Calculated properties

| crystal | symmetry | system | observed | functional | result |
|---|---|---|---|---|---|
| V$_{2}$Pt$_{2}$S$_{3}$Se$_{5}$ | Cm | - | - | r2SCAN+D3(BJ) | cell length a 23.73 Å; b-axis lattice constant 3.544 Å; lattice constant c 5.859 Å |
| trigonal ordered ZrS₀.₅Se₀.₅Te | P3m1, #156 | - | - | r2SCAN+D3(BJ) | cell length a 3.854 Å; lattice constant c 12.83 Å; D$_{calc}$ 5.519 g/cm3; mean NN distance 2.717 Å; shortest bond length from Te to its first coordination sphere 2.906 Å; distance from Te to its farthest first-shell neighbor 2.916 Å |
| CoNb2O6 | Pbcn | - | a = 14.134, b = 5.702, c = 5.038 Å (orthorhombic columbite, 2.5 K, Pbcn setting, diffraction, on the paper's own axes) | r2SCAN+rVV10 | cell length a 14.064 Å; b-axis lattice constant 5.700 Å; lattice constant c 5.019 Å |
| Mo$_{6}$As$_{5}$P | P-62m | - | - | r2SCAN meta-GGA | cell length a 5.770 Å; lattice constant c 6.598 Å; D$_{calc}$ 8.565 g/cm3; mean NN distance 2.508 Å |
| tin antimonide Sn$_{3}$Sb$_{4}$ | C2/m | Bi substitutional on Sn ($\mathrm{Bi_{Sn}}$) (site 1 of 3), sublattice concentration 1/18 | - | DFT (PBEsol) | cell length a 7.514 Å; b-axis lattice constant 4.320 Å; lattice constant c 25.00 Å; average bond length at the dopant site (6 nearest neighbors) 3.138 Å; per-atom volume change ΔV/V$_{0}$ 0.319 % |
| Zr$_{5}$BSn$_{3}$ | P6$_{3}$/mcm | +0.5% strain applied along the [1-100] axis | - | r2SCAN meta-GGA | cell length a 8.581 Å; lattice constant c 5.825 Å; D$_{calc}$ 7.381 g/cm3; mean NN distance 2.721 Å; shortest bond length from Sn to its first coordination sphere 2.967 Å; distance from Sn to its farthest first-shell neighbor 3.719 Å |
| BaH2 | Pnma | - | a = 6.792, b = 4.168, c = 7.858 Å (diffraction, on the paper's own axes) | r2SCAN0 | cell length a 6.806 Å; b-axis lattice constant 4.147 Å; lattice constant c 7.867 Å |
| cristobalite-type AlPO4 | I-4 | -3% biaxial strain in the (001) plane | unstrained AlPO4 (berlinite, P3121): density 2.616 g/cm³ (X-ray cell) | HSE06 hybrid DFT | cell length a 4.935 Å; lattice constant c 7.505 Å; D$_{calc}$ 2.216 g/cm3; mean NN distance 1.555 Å; shortest bond length from P to its first coordination sphere 1.519 Å; distance from P to its farthest first-shell neighbor 1.519 Å |
| scandium gallium nitride Sc$_{2}$GaN$_{3}$ | Immm | (001) in-plane biaxial strain of -1.2% | - | r2SCAN meta-GGA | cell length a 3.088 Å; b-axis lattice constant 4.438 Å; lattice constant c 9.338 Å; D$_{calc}$ 5.233 g/cm3; mean NN distance 2.169 Å; shortest bond length from Ga to its first coordination sphere 2.154 Å |
| CaMgAu2Sn | F222 | - | - | r2SCAN meta-GGA | cell length a 6.121 Å; b-axis lattice constant 6.118 Å; lattice constant c 12.27 Å; D$_{calc}$ 8.341 g/cm3; mean NN distance 2.849 Å; average distance between Ca and its 16 nearest neighbours 3.548 Å |
| SiBi4Te7 | P-3m1 | -1.5% biaxial strain in the (0001) plane | - | r2SCAN+rVV10 | cell length a 4.276 Å; lattice constant c 24.83 Å; D$_{calc}$ 7.422 g/cm3; mean NN distance 3.031 Å; shortest bond length from Bi to its first coordination sphere 3.041 Å; distance from Bi to its farthest first-shell neighbor 3.264 Å |
| niobium sulfide Nb$_{2}$S | P4/nmm | - | - | r2SCAN+D3(BJ) | cell length a 3.331 Å; lattice constant c 9.140 Å; D$_{calc}$ 7.133 g/cm3; mean NN distance 2.565 Å; shortest bond length from Nb to its first coordination sphere 2.524 Å; distance from Nb to its farthest first-shell neighbor 3.331 Å |
| Li$_{2}$YO$_{6}$I | R-3 | - | - | r2SCAN meta-GGA | cell length a 5.138 Å; lattice constant c 15.16 Å |
| AuAgSn4 | P4/mmm | - | - | r2SCAN meta-GGA | cell length a 4.729 Å; lattice constant c 6.824 Å; D$_{calc}$ 8.484 g/cm3; mean NN distance 2.909 Å |
| Tl2O3 | Ia-3 | - | a = 10.59 Å (D5_3 (bixbyite type), diffraction) | PBE0 | cell length a 10.539 Å |
| Cr2GaC MAX phase | P63/mmc | Zr substituting for Ga, 25% Zr | - | r2SCAN meta-GGA | cell length a 2.866 Å; lattice constant c 12.75 Å; average bond length at the dopant site (12 nearest neighbors) 2.918 Å; per-atom volume change ΔV/V$_{0}$ 4.181 % |